yttrium orthoniobate (YNbO4) (P2/c, #13)
functional: GGA-PBEsol
ΔE_f: -3.30 eV per atom

GeSCl2 (Pnna, #52)
functional: r²SCAN+rVV10 shifted to the HSE06 gap
real part of the refractive index for E ∥ a at 589 nm: 1.97
refractive index along the b axis at 589 nm: 1.96
index of refraction along c at a wavelength of 589 nm: 1.92

MgVBO4 (Cmcm)
functional: r²SCAN+U
antiferromagnetic transition temperature: 40 K
magnetic transition temperature (MFA): 223 K
Weiss temperature: -225 K

Sr2BiAlSe5 (Cmc21)
functional: r²SCAN shifted to the HSE06 gap + SOC
zero-frequency electronic refractive index: 2.78
ion-clamped dielectric constant: 7.72
index of refraction at 589 nm: 3.46
long-wavelength Δn: 0.078
birefringence Δn at 589 nm: 0.262
energy at which direct absorption first reaches 1 per micrometre: 2.02 eV

Sc2Cu2Sr3O5S2 (I4/mmm, #139), negative charge carriers (e⁻)
functional: HSE06 + SOC
thermoelectric power at 900 K and a carrier density of 1e+18 cm⁻³: -519 μV/K
thermoelectric power at 900 K and a carrier density of 1e+19 cm⁻³: -323 μV/K
thermoelectric power at 900 K and a carrier density of 1e+20 cm⁻³: -146 μV/K

Ga2Ge2O7 (C2/m, #12), holes in the valence band
functional: HSE06 + SOC
thermoelectric power at 300 K and a carrier density of 1e+18 cm⁻³: 692 μV/K
thermoelectric power at 300 K and a carrier density of 1e+19 cm⁻³: 495 μV/K
thermoelectric power at 300 K and a carrier density of 1e+20 cm⁻³: 303 μV/K
thermoelectric power at 300 K and a carrier density of 1e+21 cm⁻³: 151 μV/K

Ga3P2Sb (P3m1, #156)
functional: r²SCAN
remark: doubtful: the gap is so narrow that the bands may be crossed or inverted
computed bandgap energy: 0.14 eV
experimental value: Ga3P2Sb (alloy, F-43m): band gap = 1.7 eV (film, spectroscopic ellipsometry)

Zn5Cd2S5Se2 (R3m, #160)
functional: SG4
remark: doubtful: it includes the strain energy of another functional's geometry
ΔE_f: -0.64 eV per atom

CdBr2 on GaSe
functional: r²SCAN+rVV10
binding energy per unit area: 10.6 meV/Å^2
interface spacing: 3.56 Å
interface dipole barrier: -0.0245 eV

CsCuAuBr6 (cesium copper gold bromide) (P1, #1)
functional: r²SCAN+rVV10
N_v at 300 K: 3.3e+20 per cm³
energy offset ΔE to the next same-spin valence band: 0.10 eV
energy separation between the spin-up and spin-down valence-band maxima: 0.07 eV

ZnBaLiKF6 (F-43m, #216)
functional: r²SCAN
m*_DOS (electrons): 0.59 m_0
300 K effective density of conduction-band states N_C: 1.1e+19 per cm³
energy separation to the next conduction band: 1.03 eV
hole effective mass: 3.4 m_0
hole density-of-states effective mass: 14 m_0
N_v at 300 K: 1.4e+21 per cm³

Sr-Zn-Al compound Sr8ZnAl2 (C2/m, #12)
functional: r²SCAN
46 component of the elastic stiffness tensor in Voigt notation: 1.0 GPa